[LAK] Pb2ZrTiO6 (P4/mmm) (remark: doubtful: it includes the strain energy of another functional's geometry): formation energy from the elements = -2.70 eV atom⁻¹
[r2SCAN] SrPdAs (P63/mmc): formation energy from the elements = -1.08 eV atom⁻¹
[r2SCAN] Mg₃MnO₄ (Pm-3m, no. 221): mass per unit volume = 4.09 g/cm^3, formation energy ΔE_cp relative to the most competing phases = 34 meV/atom, cohesive energy (E_coh) = 5.14 eV atom⁻¹
[PET-MAD, quasi-harmonic to first order (on a structure that the potential relaxed and DFT didn't)] Hf₆CoBi₂ (P-62m, no. 189): direction-averaged linear CTE at 300 K (MLIP) = 9.5 10⁻⁶/K, α_a(300 K) from a machine-learned interatomic potential = 4.7 10⁻⁶/K, b-axis CTE at 300 K (ML potential) = 4.7 10⁻⁶/K, thermal expansion coefficient along the c axis at 300 K from a machine-learned potential = 19.2 10⁻⁶/K
[LDA] Hf2NbTiO8 (P-42m): maximum spin magnetic moment on a single atom = 0.000 Bohr magnetons
[r2SCAN+rVV10] HgAl2Se4 (Fd-3m): V/N = 22.8 Å3/atom; vs observed: HgAl2Se4 (I-4): volume = 24.99 Å³/atom (diffraction)
[PBEsol] A15 Nb₃Sb, -1.2% [001] uniaxial strain: strain energy per atom = 2.210 meV/atom, σ_uniaxial (tensile > 0) = -3.356 GPa
[r2SCAN] hexagonal molybdenum phosphide: mass per unit volume = 7.31 g/cm^3, formation energy ΔE_cp relative to the most competing phases = -114 meV/atom, cohesive energy (E_coh) = 5.22 eV atom⁻¹, total DOS at the Fermi energy = 0.37 per eV per atom; vs observed: density = 7.34 g/cm³ (hexagonal, 298 K)
[r2SCAN] RuAlN₂ (P-4m2, no. 115): calculated VBM–CBM gap = 0.00 eV
[r2SCAN+rVV10] MnTa₃Se₈ (Imm2, no. 44): mass per unit volume = 7.86 g/cm^3, formation energy ΔE_cp relative to the most competing phases = 50 meV/atom, cohesive energy (E_coh) = 5.00 eV atom⁻¹, total DOS at the Fermi energy = 0.53 per eV per atom
[rev-vdW-DF2] CdH2O2 (P-3m1), sheet, 3 layers: cleaving energy = 0.48 J/m2
[HSE06] LiZn₃SbSe₂ (Imm2, no. 44): calculated minimum vertical gap between the valence and conduction bands = 1.38 eV, mass per unit volume = 5.06 g/cm^3, formation energy ΔE_cp relative to the most competing phases = 58 meV/atom